Calculated properties

CuAl2-type NiTa$_{2}$ | r2SCAN meta-GGA | V/N: 15.5 A^3/atom [experiment: volume 15.55 Å³/atom (diffraction)]
AgC4NH3I (P-1) | r²SCAN+rVV10 | shear modulus μ: 4.5 GPa | Young's modulus of elasticity: 12.3 GPa | negative ratio of transverse to axial strain: 0.36 | theoretical density: 3.53 g/cm^3 | bulk modulus of elasticity: 13.9 GPa | A^U: 5.2
cobalt metavanadate (P2$_{1}$/c) | r²SCAN+U | shortest V–O bond length: 1.70 Å | shortest Co–O bond length: 2.04 Å
MgCoGe2O6 (P-1) | r²SCAN+U shifted to the HSE06 gap | index of refraction at 35° to the a-axis for a wavelength of 589 nm: 1.86 | refractive index n at 45° from [010] (λ = 589 nm): 1.88 | principal refractive index at 589 nm (axis inclined 51° to c): 1.89
Ca$_{3}$I$_{8}$V (R$\bar{3}$m) | HSE06 hybrid DFT | maximum absolute site-projected moment within V spheres: 2.73 μ_B
Ge$_{3}$Y$_{4}$ (I$\bar{4}$3d) | r2SCAN meta-GGA | shortest Y–Ge bond length: 2.89 Å
C5H8ClNO3 (P212121) | r²SCAN+rVV10 | electron effective mass: 4.30 mₑ
Be$_{2}$MgS$_{3}$ (Cc), Mg vacancy (VMg) | r²SCAN with HSE06 band edges (remark: further charges may be stable) | transition level (2+/0) above E$_{v}$: 0.81 eV | transition level (2+/0) below E$_{c}$: 3.30 eV | double acceptor level (-/2-) above E$_{v}$: 2.09 eV | double acceptor level (-/2-) below E$_{c}$: 2.02 eV
3R-silver gallium oxide, O vacancy (VO) | r²SCAN with HSE06 band edges (remark: further charges may be stable) | number of unpaired electrons (q = +2): 0.00 | number of unpaired electrons (q = +1): 1 | number of unpaired electrons (q = 0): 0.00
Ge3Sb4Se9S3 (R3c) | HSE06 hybrid DFT | computed min. direct gap: 2.01 eV
GdPdGe (Pmmn) | r2SCAN meta-GGA | ΔE$_{f}$: -1.00 eV/atom
RbS$_{3}$Sb (P2$_{1}$) | r²SCAN+rVV10 | electron density-of-states effective mass: 0.85 mₑ | conduction band effective density of states N$_{c}$ at 300 K: 2e+19 cm⁻³ | energy separation to the next conduction band: 0.61 eV | effective hole mass: 1.7 mₑ | density-of-states mass m$_{d}$* for holes: 3.1 mₑ | effective density of states in the valence band at 300 K: 1.3e+20 cm⁻³